## gallium monoxide (P2$_{1}$/m)
r2SCAN meta-GGA results
theoretical density: 5.86 g/cm3
crystal binding energy relative to isolated atoms: 4.44 eV atom⁻¹
DOS at E$_{F}$: 0.05 per eV per atom

## Na3AuO (Pm-3m)
r2SCAN meta-GGA results
theoretical density: 5.01 g/cm3
decomposition energy (negative if stable): 37 meV/atom
crystal binding energy relative to isolated atoms: 2.82 eV atom⁻¹

## delafossite CuInO2 (R-3m)
HSE06 hybrid DFT results
calculated E$_{g}$^dir: 2.64 eV

## NiAs-type titanium monotelluride (P6$_{3}$/mmc), no spin
r2SCAN+rVV10 results
theoretical density: 6.92 g/cm3
crystal binding energy relative to isolated atoms: 4.42 eV atom⁻¹
DOS at E$_{F}$: 0.765 per eV per atom

## Fe3InN (Pm-3m)
r2SCAN meta-GGA results
theoretical density: 8.12 g/cm3
decomposition energy (negative if stable): 86 meV/atom
crystal binding energy relative to isolated atoms: 4.22 eV atom⁻¹
DOS at E$_{F}$: 0.17 per eV per atom

## GaAl$_{2}$PSb$_{2}$ (Cm)
DFT (PBEsol) results
mean atomic volume: 26 Å³/atom

## Ag (Fm-3m)
DFT (PBE) results
remark: doubtful
density of states N(E) averaged over approximately E$_{F}$ ± 0.2 eV: 0.275 states/eV per atom

## NaSrP (P4/nmm)
r2SCAN meta-GGA results
theoretical density: 3.06 g/cm3
decomposition energy (negative if stable): 26 meV/atom
crystal binding energy relative to isolated atoms: 3.05 eV atom⁻¹

## Al$_{4}$PSb$_{3}$ (R3m)
DFT-LDA results
remark: doubtful: it includes the strain energy of another functional's geometry
ΔE$_{f}$: -0.2 eV atom⁻¹

## MgB12C2 (Pm)
r2SCAN meta-GGA results
ΔE$_{f}$: -0.2 eV atom⁻¹

## TiSiC$_{2}$ (P-4m2)
vdW-DF-cx results
calculated E$_{g}$^dir: 0.311 eV

## hafnium silicon telluride (P4/nmm)
DFT (PBEsol) results
wavenumber of the lowest-lying optical phonon at the Brillouin zone centre (negative if imaginary): 68.49 cm⁻¹

## Au$_{2}$AgSn (P-6m2)
r2SCAN meta-GGA results
ΔE$_{f}$: 0.0 eV atom⁻¹

## 1T-platinum diselenide (P-3m1), atomically thin sheet, 4 layers
PBE+D3(BJ) results
cleaving energy: 0.7 J/m²

## cubic perovskite BZO
r2SCAN meta-GGA results
magnetic moment per atom: 0.0 μB/atom

## K$_{2}$BeSnSb$_{2}$ (R3m)
r2SCAN meta-GGA results
mean atomic volume: 32 Å³/atom

## Li$_{2}$SnWO$_{6}$ (P4/m)
DFT (PBE) results
calculated E$_{g}$^dir: 2.377 eV

## Cs$_{2}$HgSe$_{2}$ (Pbam)
r2SCAN+rVV10 results
mean atomic volume: 40 Å³/atom
observed: volume 39.83 Å³/atom (100 K, diffraction)

## Na$_{5}$Si(PO$_{4}$)$_{3}$ (R-3)
DFT (PBEsol) results
mean atomic volume: 12 Å³/atom

## NiZr$_{4}$S$_{8}$ (P3m1), double counting: fixed, kelvin: 600
PBEsol+DMFT at 600 K with a fixed double counting, paramagnetic results
gap in the paramagnetic DMFT spectral function: 0.0 eV
DMFT mass renormalization: 3.0
electronic specific heat coefficient γ per formula unit from dynamical mean-field theory: 5.7 mJ/(mol K²)
largest screened local moment along one axis from paramagnetic DMFT: 0.7 μ_B
largest equal-time local moment along one axis in DMFT: 1.05 μ_B

## MgPbS$_{2}$ (Pmmn)
AM05 results
calculated E$_{g}$^dir: 1.494 eV

## hexagonal niobium diboride, +2% uniaxial strain along [11-20]
PET-MAD-S 1.6 (machine-learned potential) results
wavenumber of the lowest-lying optical phonon at the Brillouin zone centre (negative if imaginary): 377.0 cm⁻¹

## NaCl-type indium monotelluride, at 2 GPa
r2SCAN meta-GGA results
density of states N(E) averaged over approximately E$_{F}$ ± 0.2 eV: 0.449 states/eV per atom
average Fermi velocity: 10.02 10⁵ m/s
direction-averaged Drude plasma frequency: 6.872 eV
mean ρ$_{0}$ × λ over crystal directions: 11.82 10⁻¹⁶ Ω m²

## LiAl(CN$_{2}$)$_{2}$ (C2/c)
TASK results
calculated band gap: 4.5 eV